PtCuIrRu (space group P4mm, No. 99) | DFT (PBEsol) | lowest optical phonon at the zone centre (negative if imaginary) 99.78 cm⁻¹ | resistivity from phonons at 300 K (in the basal plane) 6.765 μΩ cm | resistivity from phonons at 300 K (along c) 9.001 μΩ cm | electron-phonon coupling constant λ 0.215 | electrons' mean free path at 300 K 12.00 nm
Y2SrS4 (space group Pnma, No. 62) | r2SCANh | computed least direct gap 2.82 eV | density 3.80 g/cm³ | energy above competing phases -38 meV/atom; vs experiment: band gap = 3.1 eV (orthorhombic), density = 3.82 g/cm³ (orthorhombic, X-ray density)
CuRu3 (space group P4/mmm) | DFT (r2SCAN) | energy of formation 0.24 eV/atom
PbGeS3 (space group P2_1, No. 4) | r2SCAN+rVV10 | density 5.01 g/cm³ | cohesive energy 3.77 eV/atom; vs experiment: PbGeS3 (monoclinic, P21/c): density = 5.05 g/cm³
Na3LuI6 (space group C2) | r2SCAN+rVV10 | volume 36.9 Å³/atom
GaIrTb6 (space group I222, No. 23) | DFT (r2SCAN) | density 9.34 g/cm³ | energy above competing phases 90 meV/atom
SrS3O10 (space group P1) | r2SCAN+rVV10 | energy of formation -1.74 eV/atom
rutile GeO2 (space group P42/mnm), neutral O vacancy, 24-atom cell, O-rich | DFT (PBEsol) (remark: doubtful: it includes the strain energy of another functional's geometry) | defect formation energy 4.73 eV
Al2RhNi (space group P4/mmm, No. 123) | DFT (PBEsol) | density of states within about 0.2 eV of the Fermi level 0.422 states/eV per atom | mean Fermi velocity 4.764 10⁵ m/s | shear modulus (Hill average) 85.48 GPa | Young's modulus (Hill average) 223.1 GPa | elastic constant C11 264.9 GPa | elastic constant C12 147.7 GPa
B2 YMg (space group Pm-3m, No. 221), +1.6% [110] uniaxial strain | DFT (PBEsol) (remark: without LO-TO splitting) | top optical phonon 231 cm-1
Mo2Nb2Ba3O12 (space group P4/mmm, No. 123) | DFT (r2SCAN) | energy of formation -2.83 eV/atom
orthorhombic FeB4(0 1 0), film 7.9 angstroms in thickness | DFT (r2SCAN) (remark: doubtful) | work function 5.85 eV
Ta2CaNaN4 (space group R-3m, No. 166) | r2SCAN+rVV10 | density 8.43 g/cm³ | energy above competing phases 12 meV/atom | cohesive energy 6.22 eV/atom | states at Fermi level 0.27 per eV per atom
Ba2PN3 (space group Cmcm, No. 63) | DFT (PBE) | computed least direct gap 1.72 eV
GaB2F7 (space group P1) | r2SCAN+rVV10 | computed band gap 5.98 eV
B2 AlRu(1 1 0) (space group Pm-3m, No. 221), film 12.6 angstroms in thickness | DFT (PBE) | surface energy 2.28 J/m2
InLaSiS4 (space group P2_1, No. 4) | DFT (r2SCAN) | computed least direct gap 2.65 eV
In3AgAs2Te2 (space group Pmc2_1, No. 26) | r2SCAN+rVV10 | energy of formation -0.32 eV/atom
Pd2B (space group Pnnm, No. 58) | r2SCAN+rVV10 | volume 12.6 Å³/atom; vs experiment: volume = 12.47 Å³/atom (diffraction)
MoTe2, 2D sheet, two monolayers stacked with a 180° twist, tellurium over hollow sites | DFT-LDA | binding energy of the two layers 0.154 J/m²
Al3PAs2 (space group I-4m2) | DFT-LDA | lowest optical phonon at the zone centre (negative if imaginary) 90.73 cm⁻¹
FeNaAs (space group P4/nmm, No. 129) | DFT (r2SCAN) | volume 18.9 Å³/atom
rock-salt LiCl, ε_biax = +1.5% in the (110) plane | DFT-LDA | energy relative to the unstrained cell 1.899 meV/atom | mean in-plane stress, positive in tension 1.280 GPa
YZnAl (space group P63/mmc) | DFT (r2SCAN) | density 4.86 g/cm³ | energy above competing phases 9 meV/atom | cohesive energy 3.57 eV/atom | states at Fermi level 0.57 per eV per atom
NiMn2O4 (space group Fdd2) | r2SCAN+U | density 5.13 g/cm³ | energy above competing phases 68 meV/atom
zinc-blende GaN (space group F-43m, No. 216), +1.6% [001] uniaxial strain | Tersoff (force field) | lowest optical phonon at the zone centre (negative if imaginary) 781.6 cm⁻¹
RhCa (space group Pm-3m, No. 221) | r2SCAN+rVV10 | density 6.19 g/cm³ | cohesive energy 4.26 eV/atom | states at Fermi level 0.522 per eV per atom
HfGeO4 (space group I4_1/a, No. 88) | PBEsol, quasi-harmonic to first order | thermal expansion along c at 300 K by PBEsol 7.0 10⁻⁶/K
Mo3Mn2O9F4 (space group P1, No. 1) | r2SCAN+U | largest atomic moment 4.15 μB | magnetisation 0.00 T | lead of parallel spins over the best other order -18 meV per magnetic atom
Pt2LuYSb2 (space group P-4m2, No. 115) | DFT (r2SCAN) | computed band gap 0.46 eV
TlOBr (space group C2/m, No. 12) | hybrid DFT (HSE06) | computed band gap 1.36 eV
CrTiGe (space group P-62m, No. 189), non-spin-polarized | DFT (PBE) | density 6.64 g/cm³ | cohesive energy 4.73 eV/atom | states at Fermi level 1.58 per eV per atom